Crystal; Symmetry; Case; Theory; Result; experimental value
orthorhombic InNi2Gd2; Cmmm, no. 65; -; DFT (r2SCAN); "ωp 3.75 eV; rms band velocity at the Fermi level 4.35 ×10⁵ m/s; ρλ 16.4 ×10⁻¹⁶ Ω m²; plasma frequency along the direction where it is lowest 2.65 eV; ωp,max 4.42 eV; resistivity scaling figure of merit ρλ for the best axis 11.9 ×10⁻¹⁶ Ω m²"; -
ungemachite (K3Na8Fe(NO3)2(SO4)6·6H2O); -; -; r²SCAN+U+rVV10; atomic volume 12 Å3/atom; volume = 12.60 Å³/atom (diffraction)
monoclinic HgCu2SiSe2S2; C2, no. 5; -; DFT (r2SCAN); compression modulus 73 GPa; -
triclinic ReAg2RbBr8; P-1, no. 2; -; r²SCAN+rVV10; "Ag-4d N(EF) per eV per Ag atom 0.21; Re-5d N(EF) per eV per Re atom 0.47; Br-4p N(EF) per eV per Br atom 0.21"; -
rhombohedral Ga4CdP4S; R3m, no. 160; N(S) center, growth conditions giving the lowest defect formation energy; r²SCAN with HSE06 band edges; "formation energy (charge 0, Fermi level at VBM) 2.31 eV; formation energy (charge -1, Fermi level at VBM) 2.37 eV"; -
B27 TiSi; -; -; rVV10; "unit-cell parameter a 6.553 Å; cell parameter along the b axis 3.650 Å; lattice constant c 5.011 Å"; a = 6.55, b = 3.64, c = 4.99 Å (published cell of synthetic TiSi, on the paper's own axes)
orthorhombic NaP; P212121, no. 19; Si(P) center, on the 4a site, fractional coordinates 0.15, 0.18, 0.12; r²SCAN with HSE06 band edges; "N_unpaired (q = +1) 0.00; N_unpaired (q = 0) 1; N_unpaired (q = -1) 0.00"; -
monoclinic Sn2Zn2As3N; C2, no. 5; -; DFT (r2SCAN); "solar absorptance αs (opaque) 63 %; light transmittance τv of a 10 nm layer 39 %; width of the hyperbolic region 0.00 eV; average imaginary part of the interband relative permittivity (800–2500 nm) 3.4"; -
trigonal TiBaP2S8; P-3, no. 147; As(P) center, 1/6 substitution; DFT (r2SCAN); "unit-cell parameter a 5.986 Å; lattice constant c 8.664 Å; average distance from the dopant site to its 4 nearest neighbors 2.186 Å; relative change in volume per atom 0.893 %"; -
In3Sr2Ba; -; (101)-cut slab, film thickness ~8 Å, {310}-oriented with respect to the parent cubic axes; HSE12s; average DOS within approximately ±0.2 eV of the Fermi level 0.548 states/eV per atom; -
cubic RuNiFeGe; F-43m, no. 216; -; DFT (r2SCAN); "minimum Fe–Ni interatomic distance 2.54 Å; minimum Fe–Ru interatomic distance 2.54 Å; minimum Ni–Ge interatomic distance 2.54 Å"; -
WSSe monolayer (S side down) supported on Sb(01-12); -; -; r²SCAN+rVV10; "work per unit area to rigidly separate the interface 0.345 J m⁻²; vertical distance between the monolayer and the surface 3.51 Å; WF of the contact 4.29 eV; change in vacuum level upon adsorption of the 2D material -0.586 eV"; -